Calculated properties

ReNiAcO6 [P312] was studied in r2SCAN+U, where its T_Curie equals 1.0 K, its mean-field estimate of the ordering temperature equals 2.0 K, its Curie–Weiss temperature equals 2.0 K and its magnon band width equals 0.84 meV.
The O(i)-C(Al) complex in α-Al2O3 [R-3c] was studied in DFT-HSE06, where its association energy (> 0 is attractive) for (C(Al)–O(i))⁺² formed from C(Al)⁺¹ + O(i)⁺¹ equals 1.39 eV, its association energy (> 0 is attractive) for (C(Al)–O(i))⁺¹ formed from C(Al)⁺¹ + O(i)⁰ equals 1.05 eV, its association energy (> 0 is attractive) for (C(Al)–O(i))⁻¹ formed from C(Al)⁺¹ + O(i)⁻² equals 3.61 eV and its association energy (> 0 is attractive) for (C(Al)–O(i))⁻³ formed from C(Al)⁻¹ + O(i)⁻² equals 2.50 eV.
A self-trapped hole in Sn3F8 [P21/c] was studied in r2SCAN+rVV10, where its polaron binding energy equals 1.03 eV, its Et − Ev equals 2.40 eV, its lattice distortion energy equals 1.37 eV and its hopping energy barrier E_hop equals 0.30 eV.
Within r2SCAN+rVV10, Pt(111) on TiO2(100) (rutile structure) is found to have a separation between the metal and substrate slabs of 1.95 angstrom.
Within DFT-r2SCAN, Ga4Pd [P-421c] is found to have an unscreened plasma frequency of 6.12 eV, an rms electron group velocity at EF of 8.70 ×10⁵ m/s, a ρλ of 12.2 ×10⁻¹⁶ Ω m², an ωp,min of 4.90 eV, a largest principal value of ωp of 6.64 eV and a resistivity × MFP along the best axis of 10.4 ×10⁻¹⁶ Ω m².
Interstitial H in Sr2ZnPdO5 [Cmc21] was studied in DFT-HSE06, where its (0/+1) defect level above the top of the valence band equals 1.20 eV, its (0/+1) defect level below the bottom of the conduction band equals 0.72 eV, its (−1/0) defect level above the top of the valence band equals 1.23 eV and its (−1/0) defect level below the bottom of the conduction band equals 0.69 eV.
Within DFT-r2SCAN, Zn6Mg2Sc [P6/mmm] is found to have a bulk modulus B of 72 GPa.
Bi3Al2K3 [Cmcm] was studied in r2SCAN+rVV10 shifted to the HSE06 gap, where its theoretical excess of the optical onset over the energy gap equals 0.07 eV, its direct absorption edge (α = 10 μm⁻¹) equals 1.81 eV, its linear absorption coefficient (direct transitions, 589 nm) equals 22 per μm and its η_max of an ideal 0.5 μm thick solar cell (direct transitions only) equals 23.8 %.
Zn2AgLa [F-43m] (on the lattice of ScAgZn2) was studied in PBEsol+SOC, where its theoretical band gap Eg equals 0.0 eV.
SnPtRuMg [Pmmm] was studied in DFT-r2SCAN, where its interband contribution to ε2 at 0.5 eV equals 45, its interband contribution to ε2 at 0.75 eV equals 30, its interband contribution to ε2 at 1 eV equals 18, its interband contribution to ε2 at 1.25 eV equals 17, its interband contribution to ε2 at 1.5 eV equals 16 and its interband contribution to ε2 at 2 eV equals 22.
Within DFT-PBEsol, A15 V3Ge [Pm-3n] (+1.8% shear strain between [110] and [001]) is found to have a theoretical band gap Eg of 0.0 eV. In experiments on unstrained V3Ge (Pm-3n), the band gap is 0 eV (a metal, no gap).
Zr8Na15O24F [Cm] was studied in DFT-HSE06, where its D_calc equals 4.03 g/cc.
Hf3Ni4Sb4 [I-42m] was studied in r2SCAN shifted to the HSE06 gap, where its n(0) equals 4.12, its clamped-ion dielectric permittivity ε(∞) equals 17.0, its refractive index n (λ = 589 nm) equals 5.12, its birefringence in the long-wavelength limit equals 0.036, its birefringence at a wavelength of 589 nm equals 0.372 and its direct absorption edge (α = 1 μm⁻¹) equals 1.35 eV.
Within band alignment (HSE06, as a correction to r2SCAN+rVV10), the MgPb2CaTe2O12 (0001) surface [P-3] (against: water) is found to have a HER driving force of conduction-band electrons at pH 7 from HSE06 of -3.00 eV, a HSE06 driving force for water oxidation at pH 7 of 4.90 eV and a HSE06 minimum band-edge margin for overall water splitting at neutral pH of -3.00 eV.
AlPd2Sc [I4/mmm] was studied in DFT-r2SCAN, where its D_calc equals 7.41 g/cc, its E_hull (compound itself excluded from the hull) equals 22 meV atom⁻¹, its cohesive energy (E_coh) equals 4.90 eV/atom and its density of states at the Fermi level equals 0.34 per eV per atom.
Cr3Mn2NaS8 [R3m] was studied in DFT-r2SCAN, where its depth of the other spin channel's band edge below the valence band maximum equals 0.41 eV and its absolute difference between majority- and minority-spin CBM energies equals 0.90 eV.
Within r2SCAN+SOC, electrons in ErLiS2 [R-3m] is found to have a thermopower at 900 K for a doping level of 1e+18 cm⁻³ of -660 μV K⁻¹, a thermopower at 900 K for a doping level of 1e+19 cm⁻³ of -462 μV K⁻¹, a thermopower at 900 K for a doping level of 1e+20 cm⁻³ of -268 μV K⁻¹ and a thermopower at 900 K for a doping level of 1e+21 cm⁻³ of -104 μV K⁻¹.
CuDy2Ge4O12 [P-1] was studied in DFT-r2SCAN, where its volume per atom equals 13 Å³ per atom. As measured, it has a volume of 13.24 Å³/atom (diffraction).
FeSb2O6 [P-31m] was studied in DFT-PBEsol, where its volume per atom equals 12 Å³ per atom.
Pd7Y3P4 [C2/m] was studied in DFT-r2SCAN, where its interband contribution to ε2 at 3 eV equals 12 and its interband contribution to ε2 at 5 eV equals 7.0.
Ag on AlGaSb2(110) was studied in DFT-r2SCAN, where its interfacial energy σ equals 0.65 J/m^2.
Bi(Te) in Ge4S2SeTe [Cc] (1 in 4) was studied in DFT (LDA) (remark: doubtful: it includes the strain energy of another functional's geometry), where its substitutional energy equals 1.0 eV.
Within r2SCAN+rVV10 shifted to the HSE06 gap, MgAl2Cl8 [C2/c] is found to have a n(589 nm) for E ⊥ bc of 1.68, a b-axis refractive index at 589 nm of 1.69 and a n (E ∥ c, λ = 589 nm) of 1.70.
H(i) in PtSr2 [Pnma] was studied in DFT-r2SCAN, where its binding energy for single-H insertion equals 0.37 eV, its ΔV_rel(H_i) equals -7.1 Å³ and its change in the cell's net magnetic moment due to a single hydrogen interstitial equals 0.00 Bohr magnetons.